Calculated properties

## Mn3Pt (P-4m2, No. 115)
r²SCAN results
zero-point volume expansion: 0.48 % of volume
volume V at T = 300 K: 14.76 Å³/atom
density ρ at T = 300 K: 10.12 g/cc
static bulk modulus: 122 GPa
bulk modulus (0 K): 120 GPa
bulk modulus (300 K): 117 GPa
experiment: Mn3Pt (Pm-3m): volume = 14.08 Å³/atom (diffraction), bulk modulus = 111 GPa

## Ta2SnB (P63/mmc)
r²SCAN results
bulk modulus K: 174 GPa

## Y2HfAu6 (C2/m, No. 12)
r²SCAN results
orbital-resolved DOS at EF for Y 4d (eV⁻¹ per Y atom): 0.57
orbital-resolved DOS at EF for Hf 5d (eV⁻¹ per Hf atom): 0.72
orbital-resolved DOS at EF for Au 5d (eV⁻¹ per Au atom): 0.049

## Mg2ScPd3 (P4/mmm), +3% uniaxial strain along [110], other dimensions held
GGA-PBEsol results
wavenumber of the lowest-lying optical phonon at the Brillouin zone centre (negative if imaginary): 81.45 cm^-1

## Sr2ScPt7P3 (I-4m2)
r²SCAN results
DOS at EF with SOC: 0.32 per eV per atom

## NaBa3NpO6 (R-3c)
r²SCAN results
minimum neptunium–oxygen bond distance d_min: 2.15 angstrom
minimum sodium–oxygen bond distance d_min: 2.52 angstrom
minimum barium–oxygen bond distance d_min: 2.64 angstrom

## TiNiIrPt (Pmmm, No. 47)
r²SCAN results
magnetic moment: 0.18 μB per atom

## MnSc2HfS6 (R3, No. 146)
r²SCAN results
C11: 130 GPa
C12: 62.6 GPa
C13: 58.8 GPa
C33: 134 GPa
C44: 39.7 GPa
C14: -1.9 GPa

## Bi5S7 (C2/m, No. 12)
r²SCAN+rVV10 results
E_form: -0.37 eV per atom

## LuPd2Sn (Fm-3m, No. 225)
r²SCAN results
CIE 1976 lightness: 81
CIELAB a* (+ red, − green): -7
b* coordinate in CIELAB colour space: 25
C* value in CIELAB color space: 26

## ordered GeS0.2Se0.4Te0.4 (Cm, No. 8)
r²SCAN results
wavenumber of the lowest-lying optical phonon at the Brillouin zone centre (negative if imaginary): 42.28 cm^-1

## trigonal MgAl2C2 (0001)/cubic CaSe (100) interface
r²SCAN+rVV10 with HSE06 band edges results
valence band offset of MgAl2C2 with respect to CaSe: 1.33 eV
conduction band offset of MgAl2C2 with respect to CaSe: 1.01 eV